Calculated properties

Crystal, Space group, Case, Theory, Volume [Å³ per atom], experimental value
TiSnS₄, P3m1, -1% equibiaxial strain in (0001), r2SCAN+D3(BJ), 21.0, -
K2Er4Cu4S9, C2/m, -, r2SCAN meta-GGA, 20.8, -
La2ScAg3, P4/mmm, -, r2SCAN+D3(BJ)+SOC, 24.2, -
MnRh₆Ir, P4/mmm, -, r2SCAN meta-GGA, 13.8, -
Ti₄AlGa, Cmmm, -, DFT-LDA, 15.6, -
LiGaAl₃P₃S₂, Cmc2₁, -, r2SCANh, 20.2, -
ScZn₃GaO₆, R3m, -, PBE0, 11.5, -
Cu₂NiSn, R3m, -, PET-OMat-S (machine-learned potential), 13.9, Cu2NiSn (Fm-3m): volume 13.26 Å³/atom (diffraction)
NiPtO4, P-3m1, 4 + 4 superlattice, rVV10, 11.1, -
Ti₄AuC₂Bi, P-6m2, -, r2SCAN meta-GGA, 14.8, -
Zr2N2Se, P63/mmc, -1% biaxial strain in the (0001) plane, r2SCAN meta-GGA, 15.1, -
TiSn3Se8, P2/m, -, HSE06+D3(BJ), 23.7, -
C₄H₄O₂, P-1, -, r2SCAN+rVV10, 9.6, "volume 9.67 Å³/atom (298 K, diffraction)"
GaAl₂BP₄, R3m, +1.2% equibiaxial strain in (0001), GFN1-xTB (tight binding), 19.7, -
TiVAt₆, P-31m, -, r2SCAN+rVV10, 38.2, -
KCoUTe₃, Cmcm, -, r2SCAN+rVV10, 31.6, -
γ-CaSO₄, P6₄22, -, r2SCAN meta-GGA, 14.8, volume 14.72 Å³/atom (diffraction)
TiSnPtSe₆, P312, -, SCAN+rVV10, 24.1, -
Pb0.745Mg0.255S, Fm-3m, random alloy, r2SCAN+rVV10, 24.2, -
LaRhBN, P4/nmm, -, optPBE-vdW, 14.3, -
Sr2ScPaO6, P21/c, -, r2SCAN meta-GGA, 14.6, -
Zn₁₂InAl₆, R-3m, -, r2SCAN meta-GGA, 17.0, -
BaAu₂Ga₂, I4/mmm, uniaxial strain ε = +2.25% along [001], vdW-DF-C09, 23.0, -
TaV₂SiC₄, P3m1, -, HSE06 hybrid DFT, 11.6, -
BaCdS2, R-3m, -, PET-OMat-S (machine-learned potential), 39.9, BaCdS2 (Pnma): volume 26.38 Å³/atom (diffraction)
Rb3TlPu2O9, P-3m1, -, r2SCAN meta-GGA, 17.2, -
SbP₃O₉, Cc, -, r2SCAN meta-GGA, 14.9, -
BaYO₂Cl, P4mm, -, DFT (PBEsol), 22.4, -
Cu₂ZnGeTe₄, Fmm2, -, DFT (PBEsol), 26.6, -
Co3Pt7, C2/m, -, r2SCAN meta-GGA, 14.2, -
Ga₆PAs₅, P3m1, -, DFT (PBEsol), 22.2, -
HfNbWAl9, Fmm2, -, DFT (PBEsol), 15.7, -